According to r²SCAN+U, double perovskite CrO6SbSr2 [I4/m] has an antiferromagnetic transition temperature of 18 K, a magnetic transition temperature from mean-field theory (MFT) of 24 K, a paramagnetic Curie temperature θp of 0.65 K, a magnon bandwidth W of 6.2 meV, a maximum magnon velocity v_max of 1.5 km s⁻¹ and a slowest spin-wave velocity vsw of 1.1 km s⁻¹. Experiment gives CrO6SbSr2 (phase not stated) a Néel temperature of 9 K.
At the r²SCAN+rVV10 level, Tl2Hg3Te4 (thallium mercury telluride) [C2/c] shows a mean atomic volume of 32 Å3/atom. Experimentally, it has a volume of 31.42 Å³/atom (293 K, diffraction).
At the DFT-r2SCAN level, intermetallic Rh2Pt [P-3m1] shows an EFG asymmetry parameter η at the Rh site of 0.00.
At the r²SCAN+SOC level, intermetallic ScTi2Fe9 [R-3m] shows a m_orb(Sc) for M ∥ c of -0.005 μB and a Sc orbital magnetic moment (spin quantization axis along a) of -0.002 μB.
At the DFT-r2SCAN level, monoclinic BaIrO3 [C2/m] shows an average Bader volume of Ba of 22.1 Å³, an average Bader volume of Ir of 11.8 Å³ and an average Bader volume of O of 12.1 Å³.
At the DFT-r2SCAN level, intermetallic Ti3Ni2Au [P-3m1] shows a number of 3d electrons per titanium atom in filled states of 3.0, an occupied Ti 3d band centre relative to EF of -1.85 eV, a number of 3d electrons per nickel atom in filled states of 8.8, an occupied Ni 3d band centre relative to EF of -2.26 eV, a number of 5d electrons per gold atom in filled states of 9.5 and an occupied Au 5d band centre relative to EF of -5.72 eV.
At the DFT-r2SCAN level, Al2Te3 (aluminum telluride) [Cc] (under 2 GPa pressure) shows a lowest optical phonon frequency at Γ (imaginary shown as negative) of 46.07 cm^-1, a ⟨ε∞⟩ of 7.511 and a polarization-averaged long-wavelength refractive index of 2.741.
At the DFT-r2SCAN level, intermetallic Fe5Ni7 [C2/m] shows an average Bader volume of Fe of 10.7 Å³ and an average Bader volume of Ni of 11.4 Å³.
At the DFT-r2SCAN level, the (100) surface of YMgNi4 [F-43m] (ending in half a plane of Mg over 2 Ni) shows a work function φ of 4.0 eV.
At the DFT-r2SCAN level, intermetallic Y3AuAl2 [P4/mmm] (remark: metallic, and in good metals electrons carry most of the heat) shows a ratio of bulk modulus to shear modulus of 2.36, a longitudinal sound velocity vL of 4.29 km s⁻¹, a shear wave velocity of 2.24 km s⁻¹, an average acoustic velocity of 2.50 km s⁻¹, a characteristic Debye temperature Θ of 260 K and a glass limit of κ_lat of 0.59 W/mK.
At the PET-OMat-S (machine-learned potential) level, TiNi2In [P4/mmm] shows a formation enthalpy of -0.3 eV/atom. In the lab, TiNi2In (Fm-3m) shows a formation enthalpy of -114 kJ/mol (by high-temperature direct reaction calorimetry).
At the DFT-HSE06 level, ordered Si0.5Ge0.5 [P-6m2] shows a calculated minimum vertical band gap of 1.178 eV.
At the r²SCAN+rVV10 level, BiI6Sb [C2] shows a mean atomic volume of 42 Å3/atom.
At the DFT-HSE06 level, ClF3Os [P-1] shows a calculated E_gap of 2.3 eV.
At the r²SCAN+U level, CoFeV4O12 (cobalt iron vanadium oxide) [P1] shows an electron effective mass of 6.60 m0.
At the DFT-r2SCAN level, Bi4CoS7 (bismuth cobalt sulfide) [C2/m] shows a Co-site Vzz of 10.4 ×10²¹ V/m², an EFG asymmetry parameter η at the Co site of 0.35, a magnitude of the Co quadrupole coupling constant of 106 MHz and a highest zero-field quadrupole resonance frequency of the Co nuclei of 22.4 MHz.
According to DFT-r2SCAN, Ti2CrSi6 (titanium chromium silicide) [C222] has an interband ε2 at 3 eV of 19 and an interband ε2 at 5 eV of 23.
According to OFR2, ordered TaTe1.25S0.75 [Pm] (remark: doubtful: it includes the strain energy of another functional's geometry) has an enthalpy of mixing ΔH_mix from the R3m end members TaS2 and TaTe2 of 6.673 meV per atom.
According to r²SCAN+rVV10, PbHfCl6 (lead hafnium chloride) [P-31c] has a calculated Eg (direct) of 4.21 eV and a calculated band gap with SOC of 3.86 eV.
At the DFT-r2SCAN level, NbO2 [P21/c] shows a root-mean-square displacement of Nb along one axis at 298 K of 0.057 Å and a root-mean-square displacement of O along one axis at 298 K of 0.078 Å.
At the WC level, a (110) film of TaPt (about 9 Å thick ({11-22} on the underlying hexagonal axes), with Pd for the outermost Pt) shows a work function φ of 4.4 eV.
At the DFT-r2SCAN level, pseudocubic Si3P4 [P-43m] shows a static k value of 13.
At the DFT-r2SCAN level, MgTi2O5 [P21] shows a ratio of bulk modulus to shear modulus of 2.21, a longitudinal sound velocity vL of 8.72 km s⁻¹, a shear wave velocity of 4.63 km s⁻¹, an average acoustic velocity of 5.18 km s⁻¹, a characteristic Debye temperature Θ of 686 K and a glass limit of κ_lat of 2.0 W/mK.
At the r²SCAN with HSE06 band edges level, the Zn vacancy in Mg2CdZnS4 (magnesium cadmium zinc sulfide) [I-42m] (remark: further charges may be stable) shows a zero-phonon line for electron capture in charge state -1 of 1.51 eV, a Franck-Condon shift dFC for capture of an electron by a center of charge -1 of 0.55 eV, a ⟨ħω⟩ (e⁻ capture, initial q = -1) of 31 meV, a Huang–Rhys factor (lower bound) for electron capture in the -1 charge state of 18.0, a classical barrier for nonradiative electron capture in the -1 charge state of 0.41 eV and a PL peak position for radiative electron capture by the -1 charge state of 0.96 eV.
At the DFT-r2SCAN level, Cu3Sb (copper antimonide) [Fm-3m] shows a dNN(Cu–Cu) of 2.67 Å and a NN Cu–Sb separation of 2.67 Å.
At the DFT-r2SCAN level, NaCuZr2F11 (sodium copper zirconium fluoride) [P-1] shows a root-mean-square displacement of Na along one axis at 0 K of 0.075 Å, a root-mean-square displacement of Cu along one axis at 0 K of 0.043 Å, a root-mean-square displacement of Zr along one axis at 0 K of 0.036 Å and a root-mean-square displacement of F along one axis at 0 K of 0.072 Å.
According to r²SCAN+rVV10 with HSE06 band edges, a Li atom occupying a Cd lattice site in ordered Cd0.25Zn0.75Se [Amm2] (growth conditions giving the lowest defect formation energy) has a formation energy (EF = Eg/2) of -0.06 eV.
According to DFT-HSE06, Na2ThPbSeS3 [Pm] has a formation enthalpy of -1.5 eV/atom.
At the r²SCAN+rVV10 level, ZnSnSe2 (zinc tin selenide) [I4/mcm] shows a formation enthalpy of -0.5 eV/atom.
At the r²SCAN+U level, LiCuMn2O6 (lithium copper manganese oxide) [Cm] shows a mean atomic volume of 12 Å3/atom.
At the DFT-r2SCAN level, Li2Mg3F8 [Cmce] shows an effective mass of holes in the b direction of 2.4 m0, a hole effective mass along c of 26 m0 and a hole eff. mass (a direction) of 26 m0.
According to DFT-r2SCAN, intermetallic Fe4Pd5Pt [P4/mmm] has a σ_abs/V for a small spherical nanoparticle in water at λ = 400–700 nm of 15 μm²/μm³ and a σ_abs/V for a small spherical nanoparticle in water at λ = 700–1350 nm of 4.2 μm²/μm³.